| Formula | Symmetry | Case | Functional | Remark | Result | observed |
|---|---|---|---|---|---|---|
| non-crystalline Ta2O5 | - | carbon-on-oxygen substitution, site-averaged | HSE | this method failed its lab check; a learned potential made the glass | (2+/+) charge transition level above the VBM 3.45 eV; (2+/+) charge transition level below the CBM 1.43 eV; (−/2−) charge transition level above the VBM 3.11 eV; (−/2−) charge transition level below the CBM 1.77 eV; (2+/0) charge transition level above the VBM 3.39 eV; (2+/0) charge transition level below the CBM 1.49 eV | - |
| TiMn3Ga2C2 | P3m1 | - | r²SCAN | metallic, and in good metals electrons carry most of the heat | ratio of bulk to shear moduli (K/G) 1.56; longitudinal acoustic velocity 6.71 km/s; vt 3.94 km/s; Debye velocity 4.37 km/s; Debye temperature (ΘD) 571 K; minimal lattice thermal conductivity (k_min) 1.6 W/(m K) | - |
| V3Te4 | C2/m | - | r²SCAN | - | enthalpy of formation -0.59 eV atom⁻¹ | - |
| Fe5Pd | Cmmm | - | r²SCAN | - | net magnetization 2.43 μB/atom | - |
| Ba3Sr3Sb2N2 | P6_3/mmc | nitrogen vacancy defect | r²SCAN+rVV10 with HSE06 band edges | further charges may be stable | unpaired-spin count for q = +3 0.00; unpaired-spin count for q = +2 1; unpaired-spin count for q = +1 0.00 | - |
| La2YSbO7 | Imma | - | r²SCAN | - | static k value 20.2 | - |
| R-3m Ti5Al2C3(0001) on I4/mmm Pt2Si(101) | - | - | r²SCAN+rVV10 | - | work of separation W_sep 4.36 J/m²; closest atomic contact across the interface 2.44 Å; contact potential across the interface -0.21 eV | - |
| Mg4Zr7N11 | C2/m | - | r²SCAN+rVV10, from the optical spectrum | - | plasma frequency ωp of the free electrons 4.15 eV | - |
| GeSe3S | P1 | - | r²SCAN+rVV10 | - | ρ 4.30 g/cc; energy above the convex hull of competing phases 25 meV per atom; crystal binding energy relative to isolated atoms 3.23 eV atom⁻¹ | - |
| Sc3SiN2 | P6_3/mmc | - | r²SCAN | metallic, and in good metals electrons carry most of the heat | ratio of bulk to shear moduli (K/G) 1.34; longitudinal acoustic velocity 8.93 km/s; vt 5.46 km/s; Debye velocity 6.03 km/s; Debye temperature (ΘD) 748 K; minimal lattice thermal conductivity (k_min) 1.9 W/(m K) | - |
| (101)-oriented CdZnTe2 surface | I-42d | terminated by a half-occupied layer of Te over Zn | r²SCAN+rVV10 | - | surface energy 0.62 J/m² | - |
| 1T-HfS2 | P-3m1 | molybdenum-on-hafnium substitution | the study of a defect in HSE06 (with r²SCAN+rVV10's lattice and size correction) | - | depth of the defect donor level from the conduction band edge (HSE06 hybrid functional) 1.57 eV; EA − E_VBM of the defect (HSE06) 1.27 eV; deepest defect level from the nearest band edge (HSE06) 0.61 eV | - |
| Sr2BiTaO6 | Fm-3m | - | GGA-PBEsol | - | directional harmonic mean hole mass ⟨1/mh*⟩⁻¹ 0.346 m_0 | - |
| ReTeS | F-43m | - | r²SCAN+rVV10 | - | V/N 21.3 A^3/atom | volume 21.19 Å³/atom (diffraction) |
| La3Ru on amorphous HfO2 | - | - | r²SCAN with HSE06 band edges | a learned potential made the glass; doubtful | barrier height ΦBp 4.616 eV | - |
| cubic perovskite CsMgF3 | - | p-type carriers | r²SCAN with spin–orbit coupling | - | max. power factor/τ (T = 300 K) 24 ×10¹⁰ W/(m K² s); max. power factor/τ (T = 600 K) 47 ×10¹⁰ W/(m K² s); max. power factor/τ (T = 900 K) 54 ×10¹⁰ W/(m K² s) | - |
| C9H3F5O2 | P-1 | - | r²SCAN+rVV10 | - | hole mass 2° off the a-axis 1.6 m_0; hole mass 12° off the ab-plane normal 6.7 m_0; hole effective mass at 17° from the normal to the ac plane 9.4 m_0 | - |
| Ni4Zn3Ga | Pmma | - | r²SCAN | - | plasma frequency ωp 5.44 eV; root-mean-square Fermi velocity 6.17 ×10⁵ m/s; interconnect figure of merit ρλ 10.8 ×10⁻¹⁶ Ω m²; ωp,min 4.47 eV; max. plasma freq. 6.10 eV; product of resistivity and electron mean free path along the most favourable axis 8.23 ×10⁻¹⁶ Ω m² | - |
| (100)-oriented TiCoGe2 surface | P4/nmm | 5.5 Å slab | GGA-PBEsol | - | E_vac − EF 4.50 eV | - |
| CaScRh2 | P4/mmm | at the lattice parameters of CaYRh2 | r²SCAN | - | room-temperature resistivity 4.7 uOhm cm | - |
| BaPt3GeP | Cmcm | - | r²SCAN | - | N_5d(EF) of Ba in states/(eV·Ba atom) 0.34; N_5d(EF) of Pt in states/(eV·Pt atom) 0.19; N_4s(EF) of Ge in states/(eV·Ge atom) 0.050; N_4p(EF) of Ge in states/(eV·Ge atom) 0.36; N_3p(EF) of P in states/(eV·P atom) 0.32 | - |
| C4H14N2O16Se6Zn2 | P-1 | - | HSE | - | computed energy band gap 5.21 eV | - |
| Pm-3m Cu3Au(100) on Pbam Ru5Si3(010) | - | - | r²SCAN+rVV10 | - | work of separation W_sep 3.68 J/m²; closest atomic contact across the interface 2.36 Å; contact potential across the interface -0.0682 eV | - |
| La3Pt2In3 | P-62m | - | r²SCAN | - | resistivity × MFP, worst axis 31.1 ×10⁻¹⁶ Ω m² | - |